DFT results

Q: What does HSE06 give for a (010) slab of B4P2AsSb (space group Cm) (film thickness 5.0 Å)?
A: The calculated direct band gap is 0.618 eV.

Measurements on La2O3 (C-form, Ia-3) find an optical gap of 5.6 eV (film, onset of strong absorption, UV absorption edge).
Q: What does HSE06 give for hexagonal La2O3 (space group P-3m1)?
A: The calculated direct band gap is 5.386 eV.

Task: estimate the DD-r²SCANH result for MgSnC2N4 (space group R-3m).
Answer: calculated direct band gap 3.377 eV

Measurements on unstrained Al4SiC4 (hexagonal wurtzite-type Al4SiC4, P63mc) find a smallest direct gap of 3.2 eV (phase modulated spectroscopic ellipsometry).
Q: What does r²SCANh give for Al4SiC4 (space group P6_3mc) (ε_[0001] = +2%, uniaxial)?
A: The calculated direct band gap is 2.750 eV.

Measurements on unstrained InP (zincblende, F-43m) find a band gap of 1.42 eV (direct).
Q: What does HSEsol give for zincblende InP (space group F-43m) (under +1.8% shear between [001] and [110])?
A: The calculated direct band gap is 1.390 eV, the total energy per atom referenced to zero strain is 1.230 meV atom⁻¹ and the τ is 0.873 GPa.

Task: estimate the HSE06 result for MgS (space group R3m).
Answer: calculated direct band gap 4.527 eV

Q: What does HSE06 give for AgInGeSe4 (space group I-4) (ε_[001] = +1%, uniaxial)?
A: The calculated direct band gap is 1.893 eV, the total energy per atom referenced to zero strain is 0.228 meV atom⁻¹ and the longitudinal stress in uniaxial tension (+) or compression (−) is 0.276 GPa.

In the lab, unstrained ZrTiO4 (alloy, Pbcn) shows a band gap of 3.65 eV (diffuse reflectance at room temperature).
Q: What does DD-PBE0 give for ZrTiO4 (space group C2) (under biaxial strain of +3% in the (001) plane)?
A: The calculated direct band gap is 5.329 eV.

When unstrained AgGaS2 (I-42d) is measured, the band gap is 2.75 eV (298 K).
Task: estimate the optB88-vdW result for chalcopyrite AgGaS2 (under biaxial strain of +1.5% in the (110) plane).
Answer: calculated direct band gap 0.951 eV

Task: estimate the HSE06 result for K2NiF4-type Ba2ZrO4 (under biaxial strain of -1.5% in the (001) plane).
Answer: calculated direct band gap 4.949 eV, total energy per atom referenced to zero strain 5.846 meV atom⁻¹ and mean in-plane stress (negative in compression) -3.835 GPa

Task: estimate the rVV10 result for CaMgBiI (space group R-3m).
Answer: calculated direct band gap 1.378 eV

Experiment gives Ag2ZnSiS4 (Pc) an optical gap of 3.28 eV (at an unstated temperature, by diffuse reflectance spectroscopy).
Q: What does HISS give for Ag2ZnSiS4 (space group I-4)?
A: The calculated direct band gap is 3.603 eV and the harmonic average of the effective mass of holes over crystal directions is 0.901 m0.

Q: What does HSE06 give for CSi5 (space group R32) (under biaxial strain of +1% in the (0001) plane)?
A: The calculated direct band gap is 1.587 eV, the total energy per atom referenced to zero strain is 3.108 meV atom⁻¹ and the mean in-plane stress (negative in compression) is 3.066 GPa.

As measured, In0.5Ga0.5N (alloy, wurtzite, P63mc) has a band gap of 1.75 eV (film, 295 K, optical absorption).
Task: estimate the HSE06 result for InGaN2 (space group R-3m) (+0.8% biaxial strain in the (10-10) plane).
Answer: calculated direct band gap 1.739 eV

Task: estimate the HSE06 result for MgHg2Zn2S5 (space group C222_1).
Answer: calculated direct band gap 1.766 eV

Task: estimate the HSE06 result for MgCN2 (space group R-3m) (-1% uniaxial strain along [0001]).
Answer: calculated direct band gap 5.852 eV, total energy per atom referenced to zero strain 1.285 meV atom⁻¹ and longitudinal stress in uniaxial tension (+) or compression (−) -3.609 GPa